Calculated properties

ZnRuLa2 in P21/m, monoclinic, Zn 2p core electrons, reference: zinc, in space group 194
functional: r2SCAN meta-GGA
binding energy with respect to EF: 1021.16 eV
XPS binding energy shift: -0.64 eV
initial-state contribution to the core-level shift: -0.40 eV
BE shift due to core-hole screening: -0.25 eV

AgGdBaPo3 in Cmcm, orthorhombic
functional: r²SCAN+rVV10
unsigned on-site spin magnetic moment (Gd, w/ SOC): 7.01 μ_B

VCaLi3N3 in R-3, rhombohedral
functional: r2SCAN meta-GGA
nearest-neighbour V–N distance: 1.78 angstrom
nearest-neighbour Li–N distance: 1.98 angstrom
nearest-neighbour Ca–N distance: 2.52 angstrom

GeSi2S6 in C2/c, monoclinic, holes in the valence band
functional: HSE06 + spin-orbit coupling
absolute Seebeck coefficient S(T = 900 K) at doping level N = 1e+18 cm⁻³: 696 μV/K
absolute Seebeck coefficient S(T = 900 K) at doping level N = 1e+19 cm⁻³: 498 μV/K
absolute Seebeck coefficient S(T = 900 K) at doping level N = 1e+20 cm⁻³: 303 μV/K
absolute Seebeck coefficient S(T = 900 K) at doping level N = 1e+21 cm⁻³: 124 μV/K

HgLiI3 in Cmc21, orthorhombic
functional: r²SCAN+rVV10
elastic constant C44: 2.2 GPa
elastic constant C55: 7.7 GPa
elastic constant C66: 7.7 GPa

rhombohedral Bi2Te3(0001) covered by tetragonal BaTe3(100)
functional: r²SCAN+rVV10
work of separation: 0.28 J/m2
d_min (film–substrate): 3.39 angstrom
interface dipole potential step ΔV: 0.13 eV

hexagonal CdS(11-20) on an orthorhombic LiC(112) substrate
functional: r²SCAN+rVV10 with HSE06 band edges
VBO (film − the substrate): 1.69 eV
CBO (film − the substrate): -0.760 eV

Fe9Zr2Hf in R-3m, rhombohedral
functional: r2SCAN meta-GGA
unsigned on-site spin magnetic moment (Hf, w/ SOC): 0.52 μ_B
unsigned on-site spin magnetic moment (Zr, w/ SOC): 0.69 μ_B
total spin magnetic moment with spin-orbit coupling: 17.90 μB per formula unit

Sn3ZnRh2Ca2 in Cm, monoclinic
functional: HSE06 hybrid DFT
calculated energy band gap: 0.0 eV

K4Na2PBi in P-6m2
functional: r2SCAN meta-GGA
calculated minimum direct band gap: 0.424 eV

SnCoMn2 in F-43m, cubic
functional: optPBE-vdW
remark: doubtful
magnetic moment: 0.8 μB/atom
experiment: saturation moment per atom 0.745 μB (polycrystal, 5 K, SQUID)

C16 Al2Cu
functional: optB88-vdW
elastic stiffness constant C33: 180 GPa
elastic stiffness constant C44: 19.9 GPa
elastic stiffness constant C66: 42.8 GPa

AuCuNbTi in P4mm, tetragonal
functional: r2SCAN meta-GGA
electron occupation of the 3d subshell per titanium atom: 2.8
band center ε_3d − EF of occupied Ti states: -1.94 eV
electron occupation of the 4d subshell per niobium atom: 4.4
band center ε_4d − EF of occupied Nb states: -2.16 eV
electron occupation of the 3d subshell per copper atom: 9.6
band center ε_3d − EF of occupied Cu states: -3.46 eV

FeOCl-type ZrNI
functional: HSE06 hybrid DFT
calculated energy band gap: 2.2 eV

Ti2Ca2SrO7 in P42/mnm, tetragonal
functional: r²SCAN shifted to the HSE06 gap
long-wavelength refractive index: 2.12
clamped-ion dielectric permittivity ε(∞): 4.49
refractive index at a wavelength of 589 nm: 2.19
long-wavelength refractive-index anisotropy: 0.030
Δn at 589 nm: 0.033
constringence: 22

cubanite (Fe2CuS3)
functional: BLYP
cell volume per atom: 19 A^3/atom
experiment: volume 18.68 Å³/atom (diffraction)